First-principles data

orthorhombic SrMg₁₄MnO₁₆ (Pmmm) | r²SCAN+U | maximum integrated spin magnetization within an atomic sphere 4.02 μ_B
tetragonal Ta₂FePt (P4/mmm) | DFT (r2SCAN) | maximum integrated spin magnetization within an atomic sphere 1.63 μ_B
monoclinic AgMgCr₂O₈ (C2/m) | DFT (r2SCAN) | maximum integrated spin magnetization within an atomic sphere 0.43 μ_B
K3Ni2F7 (I4/mmm) | r²SCAN+U | maximum integrated spin magnetization within an atomic sphere 1.73 μ_B
Fe4O4(AsO4)3 (P-43m) | r²SCAN+U | maximum integrated spin magnetization within an atomic sphere 3.37 μ_B | energy difference E_non-AM − EAM between the most stable non-altermagnetic and altermagnetic orders -135 meV per magnetic atom
monoclinic Ti₂V₄In₃N₃ (C2/c) | DFT (r2SCAN) | maximum integrated spin magnetization within an atomic sphere 1.20 μ_B | energy difference E_non-AM − EAM between the most stable non-altermagnetic and altermagnetic orders -78 meV per magnetic atom
tetragonal Ni₉Ga₂As (P4/mmm) | DFT (r2SCAN) | maximum integrated spin magnetization within an atomic sphere 0.37 μ_B
triclinic MgNi₂AsO₆ (P1) | r²SCAN+U | maximum integrated spin magnetization within an atomic sphere 1.64 μ_B
cubic MnFeRuAs (F4̄3m) | DFT (r2SCAN) | maximum integrated spin magnetization within an atomic sphere 3.33 μ_B
Ti6In2Si (P-62m) | DFT (r2SCAN) | maximum integrated spin magnetization within an atomic sphere 0.98 μ_B
Rb2K2RhO4 (C2/m) | DFT (r2SCAN) | maximum integrated spin magnetization within an atomic sphere 1.34 μ_B
monoclinic RbFeRu₂O₈ (C2/m) | r²SCAN+U | maximum integrated spin magnetization within an atomic sphere 3.80 μ_B
monoclinic Fe₂Rh₃Ir₄ (C2/m) | DFT (r2SCAN) | maximum integrated spin magnetization within an atomic sphere 3.29 μ_B
rhombohedral cobalt metagermanate (R3̄) | r²SCAN+U | maximum integrated spin magnetization within an atomic sphere 2.58 μ_B; vs experiment: CoGeO3 (C2/c): ordered moment = 4.39 μB (single crystal, for Co, 3 K, single-crystal neutron diffraction)
tetragonal ordered Hf₁.₅Zr₀.₅Mn (P4/mmm) | DFT (r2SCAN) | maximum integrated spin magnetization within an atomic sphere 3.55 μ_B
monoclinic CuN₂F₂ (C2/m) | r²SCAN+rVV10 | maximum integrated spin magnetization within an atomic sphere 0.76 μ_B